Computed values

formula	space group	case	functional	result	experimental value
Mo3Al2C	P4132	-	r2SCAN+DMFT at 600 K with a fixed double counting, paramagnetic	gap in the paramagnetic DMFT spectral function 0.0 eV; DMFT mass enhancement 1.14; electronic specific heat coefficient γ per formula unit from dynamical mean-field theory 7.4 mJ/(mol K²); instantaneous local moment from dynamical mean-field theory 1.74 μB; long-time local moment from DMFT 0.13 μB	band gap 0 eV (a metal, no gap), Sommerfeld coefficient 18.66 mJ/(mol K²) (above 5.5 K, by relaxation calorimetry, on a polycrystal)
tetragonal diiron boride	-	double counting: fixed, bands: pbesol, kelvin: 600	PBEsol+DMFT at 600 K with a fixed double counting, paramagnetic	gap in the paramagnetic DMFT spectral function 0.0 eV; DMFT mass enhancement 2.50; electronic specific heat coefficient γ per formula unit from dynamical mean-field theory 45.8 mJ/(mol K²); DMFT long-time local moment along one axis in the paramagnetic state, maximum over sites 1.10 μB; maximum DMFT instantaneous local moment √⟨m_z²⟩ 2.03 μB	Fe2B (I4/mcm): band gap 0 eV (a metal, no gap), Sommerfeld coefficient 10.641 mJ/(mol K²)